Computed values

| Formula | Space group | System | Theory | Remark | Result | lab value |
|---|---|---|---|---|---|---|
| Al4Si4C7 | P-3m1 | - | Meep, on r2SCAN with the gap of HSE06 | - | metalens zone efficiency at 532 nm 68 % | - |
| CrNbF6 (chromium niobium fluoride) | #123 | spins ferromagnetic | optB88-vdW | doubtful: the cell isn't fully relaxed | volume 16.0 A^3/atom | CrNbF6 (I4/mmm): volume = 16.22 Å³/atom (293 K, diffraction) |
| BaZn2Ga2 | I4/mmm | - | r²SCAN | - | 5p orbital population per Ba atom (occupied states) 6.0; occupied Ba 5p band centre relative to E_F -13.30 eV; 3d orbital population per Zn atom (occupied states) 10; occupied Zn 3d band centre relative to E_F -7.30 eV; 4s orbital population per Ga atom (occupied states) 1.5; occupied Ga 4s band centre relative to E_F -5.75 eV | - |
| Zr5Si4 (zirconium silicide) | #193 | - | r²SCAN | - | density of states at the Fermi level 0.42 per eV per atom | - |
| SrTiB2O6 | #148 | - | r²SCAN | - | dimensionless Fröhlich coupling strength for electrons 5.82; Fröhlich α (holes) 4.19; polaron binding energy for holes 334 meV; mean LO phonon frequency ω_LO 77 meV | - |
| Ti2InN (titanium indium nitride) | #194 | (0001) surface plane, top layer half a layer of In, then Ti | r²SCAN | - | vacuum work function 4.46 eV | - |
| Ca4AsCl5 | C2/m | - | r2SCAN+rVV10 | - | Ca–Cl nearest-neighbor distance 2.73 Å; Ca–As nearest-neighbor distance 2.85 Å | - |
| Cd4Te3Se | Pmm2 | (010) surface, ending in CdTe over CdTe and CdSe, from the bulk band edges | HSE06 | - | valence band maximum below the vacuum level 5.71 eV | - |
| Mg3CdO4 (magnesium cadmium oxide) | #65 | - | r²SCAN | - | frequency of the most intense IR-active phonon 293 1/cm; absolute infrared intensity of the most intense band 1179 km/mol; infrared intensity sum 4977 km/mol; maximum polar-mode LO frequency ω_LO 660 1/cm | - |
| Pt7Ni2 intermetallic | #162 | - | PBEsol | - | near-Fermi-level density of states (DOS, window half-width ≈ 0.2 eV) 1.586 states/eV per atom; electron spin polarization in an energy window around E_F -40.17 %; highest spin magnetic moment among all atomic sites 0.873 μ_B | - |
| ordered W0.5Mo0.5S0.5Se1.5 | #6 | - | r2SCAN+D3(BJ) | - | calculated energy gap 0.97 eV | - |
| CuFeAg2P2O8 | #81 | +3% uniaxial strain along [001], other dimensions held | optPBE-vdW | - | net magnetic moment μ 0.31 μ_B/atom | - |